Gd<sub>3</sub>MgO in Pm-3m, (100) face by r²SCAN → specific surface energy 0.96 J m⁻²
Ag<sub>2</sub>CuMnF<sub>8</sub> in C2 by r2SCAN+U → electric field gradient V<sub>zz</sub> at Cu -22.6 ×10²¹ V/m², quadrupole asymmetry parameter for copper 0.05, magnitude of the Cu quadrupole coupling constant 120 MHz, highest Cu NQR frequency 60.1 MHz, electric field gradient V<sub>zz</sub> at Mn -4.01 ×10²¹ V/m², quadrupole asymmetry parameter for manganese 0.54
BaNi4O8 in R-3m, (01-15) surface, ending in 2 O over 2 Ni, from the bulk band edges by r²SCAN → VBM depth below vacuum 5.93 eV
Sn<sub>2</sub>SeS<sub>3</sub> in Cm, evaluated at temperature T = 600 K by r2SCAN+rVV10 → κ<sub>L</sub> 3.9 W/mK, isotopically pure lattice thermal conductivity 4.0 W/mK, lattice thermal conductivity at a grain size of 100 nm 2.8 W/mK, phonon thermal diffusivity 2.3 mm²/s, ρc_v 1.69 MJ/(m³ K), heat-capacity-weighted mean anharmonic linewidth relative to frequency (%) 4.3
Y<sub>3</sub>Ag<sub>3</sub>SnSe<sub>8</sub> in R-3m, 119Sn Mössbauer spectroscopy by r2SCAN+rVV10 → Sn isomer shift δ (vs. CaSnO<sub>3</sub> or SnO<sub>2</sub>) 1.45 mm/s, ΔE<sub>Q</sub>(Sn) 0.22 mm/s, electric field gradient V<sub>zz</sub> at Sn -2.67 ×10²¹ V/m², quadrupole asymmetry parameter for tin 0.00
Sc<sub>3</sub>GaO<sub>6</sub> in R-3, O vacancy, Wyckoff site 18f, x = 0.03, y = 0.21, z = 0.4, optimal growth conditions for forming this defect by r2SCAN with HSE06 band edges (remark: further charges may be stable) → defect formation energy ΔH<sub>D</sub>,q (q = +2, E<sub>F</sub> = E<sub>V</sub>) -4.17 eV, defect formation energy ΔH<sub>D</sub>,q (q = +1, E<sub>F</sub> = E<sub>V</sub>) -0.77 eV, defect formation energy ΔH<sub>D</sub>,q (q = 0, E<sub>F</sub> = E<sub>V</sub>) 2.81 eV
orthorhombic BaCl<sub>2</sub> by r2SCAN+rVV10 → ⟨q<sub>Bader</sub>⟩(Ba) 1.61 e, ⟨q<sub>Bader</sub>⟩(Cl) -0.81 e
Ir<sub>3</sub>Zn in P4/mmm by HSE06 → lowest zone-center optical phonon frequency (negative if imaginary) 109.6 cm⁻¹
melt-quenched amorphous Ge-Ti-Nb-Hf-O (cation ratio Ge:Ti:Nb:Hf = 42:27:19:12) by r2SCAN+rVV10 (remark: a learned potential made the glass; this method failed its lab check; its conductivities tend to be low) → diffuson thermal conductivity (Allen-Feldman) at 300 K 0.740 W/mK, thermal diffusivity α at 300 K 0.336 mm²/s
Ti5Si2P2 in Cmce, (110) surface, ending in TiP over TiP by r²SCAN → work function Φ 4.03 eV
Lu<sub>2</sub>Ge<sub>2</sub>O<sub>7</sub> in P4<sub>1</sub>2<sub>1</sub>2 by GW (G0W0@r2SCAN) → calculated E<sub>g</sub> 6.52 eV
W3Mo3Al2 in R32, (11-20) surface by r²SCAN → specific surface energy 3.09 J m⁻²
monoclinic HfO2 in P21/c, Ba on Hf's site next to interstitial Li by PBE0 (remark: the host may rearrange around Ba_Hf–Li_i(+1)) → (+/-) transition level above the valence band 1.77 eV
chalcopyrite TlCuS<sub>2</sub> in I-42d, (110) face, outermost layer S, subsurface TlCu by r²SCAN → specific surface energy 0.41 J m⁻²
K2NiF4-type Ca<sub>2</sub>GeO<sub>4</sub> by TPSS → cell volume per atom 12.0 Å³ per atom; vs experimental value: Ca2GeO4 (Pnma): volume 14.46 Å³/atom (295 K, diffraction)
TiO(SO<sub>4</sub>)·H<sub>2</sub>O in P2<sub>1</sub>2<sub>1</sub>2<sub>1</sub> by r²SCAN → calculated E<sub>g</sub> 3.06 eV
MnRh2Pd6 in C2/m by LDA (remark: not the ground state) → N(E) within ~0.4 eV of E<sub>F</sub> 1.438 states/eV per atom, spin polarization around the Fermi energy 17.93 %, maximum site-projected spin moment 3.531 μ_B
Ge-I, defect pair of B at a substitutional site and B at a substitutional site by r²SCAN → relative energy of the most stable configuration found at 4.01 Å separation (q = -2, closest pair set to zero) -0.34 eV, relative energy of the most stable configuration found at 4.71 Å separation (q = -2, closest pair set to zero) -0.50 eV, relative energy of the most stable configuration found at 5.68 Å separation (q = -2, closest pair set to zero) -0.51 eV
Ta<sub>2</sub>Ni(211)/B<sub>6</sub>P(10-11) stack by r2SCAN+rVV10 → shortest interfacial contact distance 2.06 angstrom, interface dipole (ID) -0.95 eV
AsP<sub>3</sub> in R3m by r2SCAN+rVV10 → average electron effective mass 0.29 mₑ
berndtite (SnS<sub>2</sub>) in P-3m1, Sn-on-S antisite by r2SCAN+rVV10 with HSE06 band edges (remark: further charges may be stable) → (4+/2+) transition level above the valence band 1.25 eV, (4+/2+) transition level below the conduction band 1.06 eV, (2+/0) transition level above the valence band 1.63 eV, (2+/0) transition level below the conduction band 0.69 eV, (0/2-) transition level above the valence band 2.01 eV, (0/2-) transition level below the conduction band 0.31 eV
Sr<sub>7</sub>CaMnTi<sub>7</sub>O<sub>24</sub> in R3m by r2SCAN+U → average electron effective mass 1.70 mₑ
CdThF6 in Fm-3m by PBEsol → lowest zone-center optical phonon frequency (negative if imaginary) 21.45 cm⁻¹, one-third of the trace of the high-frequency dielectric tensor 2.082, directionally averaged long-wavelength refractive index 1.443, birefringence (n<sub>e</sub> − n<sub>o</sub>) 0.000
MgO in Fm-3m, Ni in an interstitial position by DD-RSH-CAM → (2+/+) double donor level above the valence band 4.18 eV, (2+/+) double donor level below the conduction band 4.39 eV, (+/0) donor level above the valence band 6.75 eV, (+/0) donor level below the conduction band 1.82 eV